1. ZnGa<sub>2</sub>GeN<sub>4</sub> [I-42m, tetragonal], temperature: 300: DFT-r2SCAN max. principal κ<sub>L</sub> (300 K, BTE, r2SCAN) 91.88 W m-1 K-1, isotropic average of the lattice thermal conductivity tensor at 300 K without isotopic disorder (phonon Boltzmann equation, r2SCAN meta-GGA) 98.10 W m-1 K-1, four-phonon scattering rate of heat-carrying phonons normalized to their total rate at 300 K (Boltzmann equation, r2SCAN functional) 3.3 %, κ-weighted median phonon MFP (r2SCAN, BTE, 300 K) 354.7 nm, κ<sub>ph</sub>,a (300 K, r2SCAN BTE) 86.99 W m-1 K-1, phonon thermal conductivity along b at 300 K from r²SCAN Boltzmann transport calculations 86.99 W m-1 K-1
2. ZnRhCo2C [P4/mmm]: mBEEF mean density of states in a window of roughly ±0.2 eV centred on E<sub>F</sub> 0.314 states/eV per atom, spin polarisation of the electronic states near the Fermi level -16.88 %, maximum local spin moment 0.726 Bohr magnetons
3. Ca4PNSe [Cmcm], holes: HSE06 + spin-orbit coupling S (300 K, doping 1e+18 cm⁻³) 449 μV K⁻¹, S (300 K, doping 1e+19 cm⁻³) 263 μV K⁻¹, S (300 K, doping 1e+20 cm⁻³) 115 μV K⁻¹, S (300 K, doping 1e+21 cm⁻³) 42 μV K⁻¹
4. Sr3IrN3 [P63/m]: DFT-r2SCAN density of states at the Fermi energy including spin-orbit interaction 0.56 per eV per atom
5. Pb<sub>4</sub>(CO<sub>3</sub>)Cl<sub>6</sub>·H<sub>2</sub>O [P2<sub>1</sub>/m, monoclinic], neutral C vacancy, C-rich growth conditions: r2SCAN+rVV10 E<sub>f</sub> 6.0 eV
6. Hf5Si [R32], on the lattice of Ti5Si: DFT-r2SCAN lowest optical phonon frequency at Γ (imaginary shown as negative) 84.85 cm⁻¹
7. SiS [Cmc2<sub>1</sub>, orthorhombic]: r2SCAN+rVV10 P<sub>sp</sub> 0.8 μC/cm², barrier height for polarisation switching, upper bound 0.1 meV per atom, polar well depth ΔE per atom (upper bound) 0.1 meV per atom, energy of the nonpolar reference structure relative to the polar phase 0.1 meV per atom
8. Pt [Fm-3m]: DFT-HSE06 computed E<sub>gap</sub> 0.0 eV; vs lab value: band gap = 0 eV (a metal, no gap)
9. BaMn(SO<sub>4</sub>)<sub>2</sub> [P321, trigonal]: DFT-HSE06 magnitude of the largest Mn magnetic moment within atomic spheres 4.31 Bohr magnetons
10. K<sub>2</sub>Cd(N<sub>3</sub>)<sub>4</sub> [C2/m, monoclinic]: DFT-r2SCAN elastic stiffness constant C<sub>46</sub> -5.7 GPa
11. V<sub>2</sub>O<sub>5</sub>(001) (P2<sub>1</sub>/m) on BaBiO<sub>3</sub>(20-1) (C2/m): r2SCAN+rVV10 with HSE06 band edges VBO (film relative to the substrate) -2.05 eV, CBO (film relative to the substrate) 0.19 eV
12. KAl<sub>3</sub>(SO<sub>4</sub>)<sub>2</sub>(OH)<sub>6</sub> [R-3m, rhombohedral]: r2SCAN+rVV10 modulus of elasticity in shear (isotropic) 57.0 GPa, Young's modulus (isotropic average) 135 GPa, polycrystalline Poisson's ratio ν 0.186, elastic stiffness coefficient c<sub>11</sub> 203 GPa, elastic stiffness coefficient c<sub>12</sub> 54.1 GPa, elastic stiffness coefficient c<sub>13</sub> 31.2 GPa
13. K<sub>2</sub>Pa<sub>2</sub>S<sub>5</sub> [Cmce, orthorhombic]: r2SCAN+rVV10 Pa-site μ<sub>spin</sub> magnitude (incl. SOC) 0.71 Bohr magnetons, total spin magnetic moment with spin-orbit coupling 1.85 μB per formula unit
14. BeAl<sub>2</sub>SiN<sub>4</sub> [I-42m, tetragonal], absolute temperature 300 K: DFT-r2SCAN frequency at 50% cumulative lattice thermal conductivity 192 cm⁻¹, frequency at 90% cumulative lattice thermal conductivity 366 cm⁻¹
15. LiCuZrTe3 [C2/m]: r2SCAN+rVV10 distance to the convex hull 31 meV per atom, cohesive energy 4.03 eV/atom, ρ<sub>calc</sub> 5.78 g cm⁻³, formation energy E<sub>f</sub> calculated with spin–orbit coupling (SOC) -0.818 eV/atom
16. CsRbCd2P2 [P4mm], +1.6% biaxial strain in the (001) plane: PBEsol0+SOC (remark: without LO-TO splitting) maximum zone-center phonon frequency (no LO-TO splitting) 250 cm⁻¹